{"formula": "LaAgO3", "sg": "R-3c", "xc": "r2SCAN", "real part of the dielectric constant at a wavelength of 633 nm": -0.90, "dielectric loss factor ε″ at 633 nm wavelength": 3.5}
{"formula": "Gd₂V₂O₇", "sg": "Fd3̄m, #227", "xc": "r2SCAN+U", "average Bader charge of Gd [e]": 2.17, "average Bader charge of V [e]": 2.25, "average Bader charge of O [e]": -1.26}
{"formula": "melt-quenched amorphous 87ZrO₂–13TiO₂ (mol%)", "xc": "r2SCAN+rVV10", "remark": "a learned potential made the glass", "constant-volume specific heat (harmonic approximation, 100 K) [J/(g K)]": 0.179, "constant-volume specific heat (harmonic approximation, 150 K) [J/(g K)]": 0.287, "constant-volume specific heat (harmonic approximation, 200 K) [J/(g K)]": 0.372, "constant-volume specific heat (harmonic approximation, 250 K) [J/(g K)]": 0.434, "constant-volume specific heat (harmonic approximation, 300 K) [J/(g K)]": 0.479, "constant-volume specific heat (harmonic approximation, 400 K) [J/(g K)]": 0.536}
{"formula": "Zr₄CoCu", "sg": "P4/mcc, #124", "xc": "r2SCAN", "elastic shear modulus [GPa]": 17, "Young's modulus [GPa]": 48}
{"formula": "C2H12F6N6Zr", "sg": "P-1", "xc": "r2SCAN+rVV10", "energy offset between the first and second valence bands [eV]": 0.00}
{"formula": "Na₃CuSnSe₄", "sg": "P2₁/c, #14", "xc": "r2SCAN+rVV10", "bulk modulus B0 [GPa]": 29}
{"formula": "CrMn₂Ru", "sg": "Fm3̄m, #225", "xc": "r2SCAN + SOC", "spin magnetisation [T]": 0.86}
{"formula": "Ti2Pd2In", "sg": "P4/mbm", "case": "(100) surface, 11.0 Å film", "xc": "r2SCAN", "nearest-neighbor distance averaged over all atoms [angstrom]": 2.649, "film thickness t from the outermost nuclear positions [angstrom]": 9.268, "shortest interatomic distance [angstrom]": 2.537}
{"formula": "Sr₂Ir₄InGa₃", "sg": "P4̄m2, #115", "xc": "r2SCAN", "DOS(EF) (with SOC) [per eV per atom]": 0.40}
{"formula": "Ba₃PN", "sg": "Pmc2₁, #26", "xc": "r2SCAN+rVV10", "elastic constant C44 [GPa]": 6.6, "elastic constant C55 [GPa]": 23.7, "elastic constant C66 [GPa]": 19.4}
{"formula": "NiSe", "sg": "Cmcm", "xc": "MACE-MPA-0 (machine-learned potential)", "mean atomic volume [Å³/atom]": 15.6, "experimental value": "NiSe (P63/mmc): volume = 15.51 Å³/atom (diffraction)"}
{"formula": "SnGeSSe₃", "sg": "P1̄, #2", "case": "tellurium on the selenium site (site 1 of 3), 1-in-12 replacement", "xc": "optB88-vdW", "substitution energy [eV]": 0.32}
{"formula": "Pt2Sn3", "sg": "P63/mmc", "xc": "r2SCAN", "ωp [eV]": 5.7, "rms electron speed at EF [×10⁶ m/s]": 0.94, "spin-summed Fermi-level DOS [per eV per atom]": 0.30, "electron-phonon coupling strength": 0.42, "λtr": 0.41, "energy below which phonons contribute 50% of the transport coupling constant λtr [meV]": 8.7}
{"formula": "Cs₂Pb₂Te₂Se", "sg": "C2/m, #12", "xc": "r2SCAN+rVV10", "computed band gap Eg [eV]": 0.81}
{"formula": "AgIn₂SbO₆", "sg": "R3, #146", "xc": "r2SCAN", "electron polaron coupling constant α": 0.922, "electron polaron binding energy [meV]": 53, "e⁻ polaron eff. mass [m₀]": 0.24, "Frohlich coupling strength for holes": 5.61, "averaged LO-phonon energy ELO [meV]": 57}
{"formula": "La₂MgNi", "sg": "P4/mmm, #123", "xc": "r2SCAN", "La 5d orbital occupancy per atom": 2.5, "occupied La 5d band center relative to the Fermi level [eV]": -1.74, "La 4f orbital occupancy per atom": 0.2, "occupied La 4f band center relative to the Fermi level [eV]": -1.25, "Ni 3d orbital occupancy per atom": 8.8, "occupied Ni 3d band center relative to the Fermi level [eV]": -1.75}
{"formula": "LiAl2AsS2", "sg": "Cmc21", "xc": "r2SCAN", "bulk modulus B0 [GPa]": 53}
{"formula": "Ag₄Se", "sg": "I4/m, #87", "xc": "r2SCAN", "bare intraband plasma frequency ħω_p [eV]": 3.31, "minimum unscreened plasma energy over polarizations [eV]": 2.69, "opaque-surface solar absorptance α_sol [%]": 50, "luminous transmittance of a 10 nm thick film [%]": 32, "energy width ΔE of the hyperbolic window [eV]": 0.00, "mean imaginary part of the interband dielectric function from 800 to 2500 nm": 24}
{"formula": "MgZnO2", "sg": "P3m1", "xc": "r2SCAN", "energy above hull (E_hull) [meV per atom]": 89, "crystal binding energy relative to isolated atoms [eV per atom]": 4.43, "density [g/cm^3]": 4.73}
{"formula": "Cr₂CoB₂", "sg": "Cmmm, #65", "xc": "r2SCAN", "shortest B–B bond length [angstrom]": 1.76, "Co–B nearest-neighbor distance [angstrom]": 2.15, "Cr–B nearest-neighbor distance [angstrom]": 2.18}
{"formula": "Cu2MgCl4", "sg": "I-42m", "xc": "HSE06+BSE", "binding energy E_bind of the lowest momentum-direct exciton [eV]": 0.677, "lowest bright exciton energy [eV]": 2.750, "refractive index at 589 nm including excitonic effects": 1.865}
{"formula": "post-perovskite magnesium metasilicate", "case": "T = 600 K", "xc": "r2SCAN", "50% quantile of the κL-weighted phonon frequency distribution [1/cm]": 231, "90% quantile of the κL-weighted phonon frequency distribution [1/cm]": 585}
{"formula": "Mg₃Nb₆O₁₁", "sg": "P3̄m1, #164", "xc": "r2SCAN", "density [g/cm^3]": 5.66, "formation energy ΔEcp relative to the most competing phases [meV per atom]": -18, "crystal binding energy relative to isolated atoms [eV per atom]": 6.43}
{"formula": "CuAu-ordered copper aluminum disulfide", "xc": "r2SCAN", "remark": "signs depend on the cell's orientation", "lattice contribution to the linear electro-optic coefficient r13 [pm/V]": 0.11, "lattice contribution to the linear electro-optic coefficient r51 [pm/V]": 0.60}
{"formula": "Nb₅Pt₄Zn", "sg": "P4/mmm, #123", "xc": "r2SCAN", "bare intraband plasma frequency ħω_p [eV]": 5.74, "minimum unscreened plasma energy over polarizations [eV]": 3.92, "lowest plasmon energy [eV]": 13.99, "plasmonic FOM (−Re ε/Im ε) at 633 nm": 0.22, "opaque-surface solar absorptance α_sol [%]": 37, "luminous transmittance of a 10 nm thick film [%]": 17}
{"formula": "Rh₂ZnSi", "sg": "P4/mmm, #123", "xc": "r2SCAN", "remark": "metallic, and in good metals electrons carry most of the heat", "Pugh's ratio B/G": 2.64, "longitudinal acoustic velocity [km s⁻¹]": 5.73, "vt [km s⁻¹]": 2.87, "mean sound speed [km s⁻¹]": 3.22, "T_Debye [K]": 408, "glass limit of κ_lat [W/m·K]": 1.2}
{"formula": "CaMg2In", "sg": "Pmmn", "xc": "r2SCAN", "real part of the dielectric constant at a wavelength of 633 nm": -11, "dielectric loss factor ε″ at 633 nm wavelength": 25}
{"formula": "Ba3Sn2S7", "sg": "P21/c", "xc": "r2SCAN+rVV10", "mean atomic volume [Å³/atom]": 28.8, "experimental value": "volume = 28.70 Å³/atom (diffraction)"}
{"formula": "hexagonal yttrium oxysulfide", "sg": "P3̄m1, #164", "case": "(0001) facet, terminated by O over Y, from the bulk band edges", "xc": "r2SCAN", "valence band maximum below the vacuum level [eV]": 5.53}
{"formula": "LaPt₄CuGa₂", "sg": "R3̄m, #166", "xc": "r2SCAN", "bare intraband plasma frequency ħω_p [eV]": 4.68, "minimum unscreened plasma energy over polarizations [eV]": 3.20, "lowest plasmon energy [eV]": 12.84, "plasmonic FOM (−Re ε/Im ε) at 633 nm": 0.50, "opaque-surface solar absorptance α_sol [%]": 36, "luminous transmittance of a 10 nm thick film [%]": 27}
{"formula": "PtCo₃Si₄", "sg": "R3, #146", "xc": "HSE06", "computed band gap Eg [eV]": 0.00}
{"formula": "MnTiO4", "sg": "P21/c", "case": "at 300 K", "xc": "r2SCAN+U", "lattice contribution to the thermal conductivity along a within one grain of size 100 nm [W/m·K]": 8.9, "single-grain lattice thermal conductivity κl (b axis, 100 nm grain) [W/m·K]": 8.1, "κL along c in a single 100 nm grain [W/m·K]": 10}